Calculated properties

compound & symmetry & method & K0 [GPa] & observed \\
\hline
spinel Ge3N4 & - & r2SCAN+rVV10 & 252 & bulk modulus 322 GPa (laser ultrasonics) \\
Y2PtAl6Si4 & #166 & r2SCAN meta-GGA & 92 & - \\
Y5RhZn4 & #123 & r2SCAN meta-GGA & 73 & - \\
TaFeB3 & #63 & r2SCAN meta-GGA & 269 & - \\
CaRh4Sn6 & #121 & r2SCAN meta-GGA & 115 & - \\
ScInS3 & Cmc21 & r2SCAN meta-GGA & 29 & - \\
HfReSi & #189 & r2SCAN meta-GGA & 232 & - \\
ordered W0.5Mo0.5 & #129 & r2SCAN meta-GGA & 297 & - \\
SrTcO3 & #221 & r2SCAN meta-GGA & 191 & - \\
In4Sb3Se & #25 & DFT (PBEsol) & 55 & - \\
K2Mn7Fe4O20(OH)2 & #2 & r2SCAN+U & 138 & - \\
Y3Ni8In & #160 & r2SCAN meta-GGA & 135 & - \\
Mg6ZnAlSbTe7 & #6 & r2SCAN+rVV10 & 42 & - \\
NbO2 & #62 & r2SCAN meta-GGA & 58 & NbO2 (distorted rutile (alpha), I41/a): bulk modulus 230 GPa (powder, equation of state from x-ray diffraction) \\
LaRhGa4Si2 & #123 & PET-OMat-S (machine-learned potential) & 86 & - \\
YCuIn2 & I4/mmm & DFT (PBEsol) & 75 & - \\
Mn2Pd8S & #123 & r2SCAN meta-GGA & 159 & - \\
KSb2Se4 & #2 & r2SCAN meta-GGA & 15 & - \\
ordered Ba0.5Sr0.5Bi2 & #6 & r2SCAN+rVV10 & 33 & - \\
Ho3Ga4 & #71 & r2SCAN+rVV10 & 81 & - \\
Sc6Pb5 & #72 & r2SCAN meta-GGA & 68 & - \\
HfFeRhSn & #216 & r2SCAN meta-GGA & 167 & - \\
Ca3Au2Bi2 & #71 & r2SCAN+rVV10 & 49 & - \\
MgTiPdAu & #216 & r2SCAN meta-GGA & 134 & - \\
VW14Mo & Cmmm & r2SCAN meta-GGA & 311 & - \\
C15 TaV2 & #227 & r2SCAN meta-GGA & 208 & bulk modulus 194 GPa (resonant ultrasound spectroscopy) \\
rubidium-intercalated graphite (RbC8) & - & r2SCAN meta-GGA & 105 & - \\
Fr2AgScBr6 & #225 & r2SCAN+rVV10 & 30 & - \\
MgLi2SiS4 & #39 & PET-MAD-S 1.6 (machine-learned potential) & 36 & - \\
Ca3LaNi2 & #12 & r2SCAN meta-GGA & 26 & - \\
Zn2GeSiSb4 & #82 & PET-OMAD-S+D3(BJ) (machine-learned potential) & 57 & - \\
NaCl-type SnSb & - & r2SCAN+rVV10 & 61 & - \\